DFT results

4H-Ge (space group P63/mmc), Ga on Ge's site, site 4f at 1/3 2/3 0.16, in the growth that favours it most by r²SCAN with HSE06 band edges -> defect formation energy at mid-gap -0.20 eV
Mg8B5N10I (space group Imma), C on N's site, site 16j at 0.14 0.12 0.1 by r²SCAN with HSE06 band edges -> FWHM at 300 K of the luminescence from hole capture by a centre of charge -1 0.60 eV
GaCoSc (space group Pnma), (101) surface plane by DFT (r2SCAN) -> adsorption energy of intact N2 (r²SCAN) -1.46 eV
β-silicon nitride, +1% (0001) biaxial strain by DFT-PBEsol -> strain energy 3.558 meV per atom, average in-plane normal stress (+ tensile, − compressive) 5.388 GPa
gadolinium nickelate (space group R-3c), 155Gd Mössbauer spectroscopy by DFT (r2SCAN) -> Gd Mössbauer isomer shift with respect to a source in SmPd3 0.58 mm/s, eQV_zz(Gd) 7.33 mm/s, main component Vzz of the EFG tensor at Gd 16.7 ×10²¹ V/m², EFG asymmetry (Gd) 0.00
bismuth oxyselenide (space group Immm) by DFT (r2SCAN) -> lowest q = 0 optical phonon frequency ν_opt (minus sign if imaginary) -65.50 cm^-1, average electronic part of the relative permittivity 8.925, isotropically averaged refractive index n(λ → ∞) 2.987 [measured: Bi2O2Se (I4/mmm): electronic permittivity = 13.3 (single crystal, in the basal plane, infrared reflectivity fit)]
IrBiS (space group P213), hole carriers by HSE06 + SOC -> 300 K Seebeck coefficient when doped to 1e+18 carriers per cubic centimeter 522 uV/K, 300 K Seebeck coefficient when doped to 1e+19 carriers per cubic centimeter 326 uV/K, 300 K Seebeck coefficient when doped to 1e+20 carriers per cubic centimeter 147 uV/K, 300 K Seebeck coefficient when doped to 1e+21 carriers per cubic centimeter 45 uV/K
K2NiF4-type barium orthostannate, (100) surface plane, 8.3 Å slab by MS1 -> surface electron affinity (EA) 1.55 eV
ScLa3Si2 (space group Immm) by DFT (r2SCAN) -> density 5.13 g/cm^3
Zr8ZnN4 (space group I4/m) by DFT-PBEsol -> total magnetic moment per atom 0.00 μ_B/atom
B-tantalum pentoxide, Pt(Ta) center by hybrid DFT (HSE06) (remark: further charges may be stable) -> ZPL of the conduction-band-to-defect transition (initial charge state 0) 3.27 eV, relaxation energy for electron capture in charge state 0 1.34 eV, average phonon energy ⟨ħω⟩ for electron trapping at a defect of charge 0 54 meV, lower bound on the HR factor for electron capture at charge 0 24.6, classical electron capture barrier for charge state 0 0.70 eV, emission peak energy for radiative electron capture in charge state 0 1.93 eV
PbK2I4 (space group Imma) by hybrid DFT (HSE06) -> electron effective mass m* 0.24 m0
AlInPSb (space group Pmm2), external pressure of 6 GPa by hybrid DFT (HSE06) -> calculated smallest valence-to-conduction band gap at the same k-point 1.043 eV
InHfY (space group P4/nmm) by DFT (r2SCAN) -> Y 4d PDOS at EF (states/eV/Y atom) 0.59, Hf 5d PDOS at EF (states/eV/Hf atom) 0.79, In 5s PDOS at EF (states/eV/In atom) 0.020, In 5p PDOS at EF (states/eV/In atom) 0.33
delta-gallium selenide (space group P63mc) by HSE06 + SOC -> equilibrium electron-hole pair density of the undoped crystal at 900 K 7.2e+14 cm⁻³
MnPbLi4O6 (space group C2) by r²SCAN+U -> elastic shear modulus 48 GPa, Young's modulus (Y) 123 GPa
SnZnGe2Cl8 (space group P-1) by r²SCAN+rVV10 -> energy above the convex hull 72 meV per atom, atomization energy per atom 3.05 eV atom⁻¹, density 3.26 g/cm^3, formation energy per atom including spin-orbit coupling -1.067 eV atom⁻¹
Au7Cu5Sr (space group Imm2) by DFT (r2SCAN) -> average atomic basin volume of strontium from Bader analysis 16.4 Å³, average atomic basin volume of copper from Bader analysis 11.9 Å³, average atomic basin volume of gold from Bader analysis 19.8 Å³
Mg2Sn2AsP3 (space group C2), holes by r²SCAN + SOC -> (PF/τ)_max (300 K, abs(S) ≥ 100 μV/K) 13 ×10¹⁰ W/(m K² s)
titanium nitride (100) on a potassium peroxide (010) substrate, fit 2 by r²SCAN+rVV10 -> minimum interfacial distance 2.14 angstrom, dipole-induced potential shift at the interface 2.69 eV
Sr7Zr(BO3)6 (space group R-3) by r²SCAN shifted to the HSE06 gap -> long-wavelength refractive index 1.70, clamped-ion dielectric permittivity ε(∞) 2.90, 589 nm refractive index 1.72, long-wavelength Δn 0.011, birefringence value (Δn) at λ = 589 nm 0.011, Abbe value 57
InAgTeS (space group I212121) by DFT (r2SCAN) -> NLO coefficient d_powder 36.8 pm/V, maximum SHG coefficient d for parallel pump and harmonic polarizations 50.3 pm/V, Miller's rule coefficient Δ 0.101 pm/V
InMg2CuS4 (space group I-42m) by hybrid DFT (HSE06) -> calculated E_gap 2.47 eV
Pt2CuAl (space group P4/mmm), Ni substituting for Al, 1 in 8 by r²SCAN+rVV10 -> average DOS within approximately ±0.4 eV of the Fermi level 0.348 states/eV per atom